composition & method & volume of the conventional unit cell [Å³] \\
\hline
Ir3Fe (chengdeite, Pm-3m, 4 atoms per cell) & experiment & 54.53 \\
HoHg2 (P6/mmm, Z = 1, diffraction) & experiment & 69.2 \\
Er2RuIn (P4/mmm, Z = 1, polycrystal, powder X-ray diffraction) & experiment & 89.18 \\
WSi2 (tetragonal, I4/mmm, Z = 2) & experiment & 80.67 \\
SmBRh3 (Pm-3m, Z = 1, diffraction) & experiment & 73.82 \\
Y5Ge3 (D8_8, P63/mcm, 16 atoms per cell) & experiment & 397 \\
TiTe2 (P-3m1, Z = 1, diffraction) & experiment & 80.28 \\
KNaSe (Pnma, Z = 4, Guinier X-ray powder diffraction) & experiment & 336 \\
ZrInCu2 (Fm-3m, Z = 4, diffraction) & experiment & 258.5 \\
CsC6O6N2H3 (P-1, 36 atoms per cell, 291 K, diffraction) & experiment & 437.4 \\
LaGe2 (α-ThSi2 type, I41/amd, 12 atoms per cell) & experiment & 265.3 \\
ThS (NaCl type, Fm-3m, 8 atoms per cell, 298 K) & experiment & 183.7 \\
C9H10Cl3NSi (P-1, Z = 2, 273 K, diffraction) & experiment & 623 \\
EuGe2 (EuGe2 type, P-3m1, Z = 1, powder X-ray diffraction) & experiment & 72.58 \\
BaS3 (P21212, 16 atoms per cell, diffraction) & experiment & 386.6 \\
YP (NaCl type, Fm-3m, 8 atoms per cell) & experiment & 181.4 \\